First-principles data

At the DFT-PBEsol level, NaLi5Sb2 in P3m1 shows a polycrystalline longitudinal sound velocity of 4.297 km/s, a speed of sound (shear waves, polycrystal) of 2.638 km/s and a Debye temperature from elastic constants of 314.8 K.
According to DFT-PBEsol, InAlN2 in R-3m (+1.12% shear strain between [1-100] and [0001]) has a polycrystalline longitudinal sound velocity of 7.626 km/s, a speed of sound (shear waves, polycrystal) of 4.457 km/s and a Debye temperature from elastic constants of 674.1 K.
According to SevenNet-l3i5 (machine-learned potential), Mo2TaW in F-43m, No. 216 has a polycrystalline longitudinal sound velocity of 4.986 km/s, a speed of sound (shear waves, polycrystal) of 1.837 km/s and a Debye temperature from elastic constants of 243.9 K.
According to DFT-PBEsol, Al6TaTi in Cmmm, No. 65 has a polycrystalline longitudinal sound velocity of 7.097 km/s, a speed of sound (shear waves, polycrystal) of 4.434 km/s and a Debye temperature from elastic constants of 582.1 K.
According to PET-OMAD-S (machine-learned potential), rock-salt PbS (2 GPa) has a polycrystalline longitudinal sound velocity of 3.477 km/s, a speed of sound (shear waves, polycrystal) of 1.821 km/s and a Debye temperature from elastic constants of 207.9 K. In the lab, PbS (Fm-3m) at ambient pressure shows a transverse speed of sound of 1900 m/s (300 K, ultrasonic pulse-echo). In the lab, PbS (NaCl type, Fm-3m) at ambient pressure shows a longitudinal speed of sound of 3460 m/s. In the lab, PbS (cubic, Fm-3m) at ambient pressure shows a Debye temperature of 227 K (single crystal).
At the DFT-PBEsol level, Ga4N3P in P-43m, No. 215 shows a polycrystalline longitudinal sound velocity of 6.832 km/s, a speed of sound (shear waves, polycrystal) of 3.861 km/s and a Debye temperature from elastic constants of 539.2 K.
According to MACE-MPA-0 (machine-learned potential), AuGa2 in Fm-3m, No. 225 (with the lattice vectors of PtGa2) has a polycrystalline longitudinal sound velocity of 3.723 km/s, a speed of sound (shear waves, polycrystal) of 1.115 km/s and a Debye temperature from elastic constants of 144.1 K. Measurements on unstrained AuGa2 (CaF2 type, Fm-3m) find a Debye temperature of 192 K (calorimetric, from 1.4-4.2 K heat capacity, low-temperature calorimetry).
According to DFT-PBE, altaite (PbTe) has a polycrystalline longitudinal sound velocity of 3.024 km/s, a speed of sound (shear waves, polycrystal) of 1.752 km/s and a Debye temperature from elastic constants of 176.5 K. When it is measured, the longitudinal speed of sound is 2.91 km/s (300 K, ultrasonic pulse-echo), the transverse speed of sound is 1600 m/s (NaCl type) and the Debye temperature is 125 K (cubic, single crystal).
At the DFT-PBEsol level, TeZn (+3% biaxial strain parallel to (001)) shows a polycrystalline longitudinal sound velocity of 3.714 km/s, a speed of sound (shear waves, polycrystal) of 2.042 km/s and a Debye temperature from elastic constants of 221.8 K. In experiments on TeZn (F-43m), the Debye temperature is 225 K (from low-temperature elastic constants, on a single crystal). In experiments on unstrained TeZn (F-43m), the longitudinal speed of sound is 3.8 km/s (298 K).
According to PET-OMAD-S (machine-learned potential), Ag2AlY in Fm-3m, No. 225 has a polycrystalline longitudinal sound velocity of 3.885 km/s, a speed of sound (shear waves, polycrystal) of 1.517 km/s and a Debye temperature from elastic constants of 191.5 K.
According to PET-OMAD-S (machine-learned potential), Cu in Fm-3m (at 1.5 GPa) has a polycrystalline longitudinal sound velocity of 4.948 km/s, a speed of sound (shear waves, polycrystal) of 2.389 km/s and a Debye temperature from elastic constants of 357.3 K. As measured, Cu (Fm-3m) at ambient pressure has a longitudinal speed of sound of 4700 m/s (mean value) and a Debye temperature of 343 K (low-temperature value). As measured, Cu (fcc, Fm-3m) at ambient pressure has a transverse speed of sound of 2325 m/s.
According to DFT-PBEsol, C2GeSi in P-4m2, No. 115 (+1% biaxial strain parallel to (100)) has a polycrystalline longitudinal sound velocity of 9.436 km/s, a speed of sound (shear waves, polycrystal) of 5.977 km/s and a Debye temperature from elastic constants of 873.1 K.